Laboratory data

As measured, CaH2 (Pnma, give or take 0.2, by solid-state nuclear magnetic resonance, on a powder, for Ca) is found to have a field gradient asymmetry of 0.7.